Computed values

According to DFT (r2SCAN), Sc11Rh4Al9 (Cmmm) has a volume per atom of 18.7 Å³/atom.
In experiments on Cd(CH4N2S)2(SCN)2·2H2O (P-1), the volume is 12.27 Å³/atom (293 K, diffraction). According to r2SCAN+rVV10, triclinic Cd(CH4N2S)2(SCN)2·2H2O (P-1) has a volume per atom of 11.6 Å³/atom.
At the EAM (force field) level, orthorhombic Al6Ta2W3 (Amm2) (remark: doubtful: it relaxed to a cell whose proportions differ from the given one's by over 8%) shows a volume per atom of 17.7 Å³/atom.
According to DFT-LDA, orthorhombic Br2Cr (Cmc2_1) (remark: not the ground state) has a volume per atom of 24.1 Å³/atom.
As measured, GeNiSr (Pnma) has a volume of 22.71 Å³/atom (293 K, diffraction). At the DFT (r2SCAN) level, cubic GeNiSr (P2_13) shows a volume per atom of 21.7 Å³/atom.
According to r2SCAN+rVV10, rhombohedral KSSeY (R3m) has a volume per atom of 27.0 Å³/atom.
According to DFT (r2SCAN), monoclinic Hf3O8Si (C2) has a volume per atom of 10.6 Å³/atom.
At the r2SCAN+rVV10 level, monoclinic Au2BrIK4 (P2/m) shows a volume per atom of 37.4 Å³/atom.
According to DFT (PBEsol), rhombohedral Al4AsGaP4 (R3m) has a volume per atom of 20.9 Å³/atom.
At the DFT (r2SCAN) level, CaRhSn (Pnma) shows a volume per atom of 21.8 Å³/atom.
At the HSE06+D3(BJ) level, hexagonal NbS2 (P6_3/mmc) shows a volume per atom of 17.6 Å³/atom.
At the DFT (r2SCAN) level, hexagonal CsPZn (P6_3/mmc) shows a volume per atom of 28.3 Å³/atom.
At the DFT (r2SCAN) level, orthorhombic InMo3N5 (Pmm2) shows a volume per atom of 11.5 Å³/atom.
At the DFT (PBEsol) level, FeSb2O6 (P42/mnm) shows a volume per atom of 11.6 Å³/atom.
At the DFT (r2SCAN) level, Pd4InSn2Sb (I4/mmm) shows a volume per atom of 20.7 Å³/atom.
According to DFT (r2SCAN), Sr10Mg5W3Mo2O30 (I4/m) has a volume per atom of 12.3 Å³/atom.
According to DFT (r2SCAN), Y2MnGe3 (Pmm2) has a volume per atom of 20.9 Å³/atom.
At the r2SCAN+rVV10 level, orthorhombic BaCuHoTe3 (Cmcm) shows a volume per atom of 30.6 Å³/atom.
At the MACE-MPA-0 (machine-learned potential) level, triclinic AlAu2CdGaS8Zn3 (P1) shows a volume per atom of 21.9 Å³/atom.
At the DFT (r2SCAN) level, V2C18SbTe3 (P-3m1) shows a volume per atom of 14.5 Å³/atom.
According to rev-vdW-DF2, Cs2Rb2PdTe2Cl2 (Pbam) has a volume per atom of 34.6 Å³/atom.
Experiment gives In2S3 (R-3c) a volume of 21.83 Å³/atom (diffraction). At the r2SCAN+D3(BJ) level, monoclinic In2S3 (Cm) shows a volume per atom of 22.8 Å³/atom.
At the DFT (PBEsol) level, hexagonal AlGeSc (P-62m) shows a volume per atom of 17.5 Å³/atom.
According to vdW-DF3-opt2, orthorhombic AlInN2 (Pmc2_1) has a volume per atom of 13.0 Å³/atom.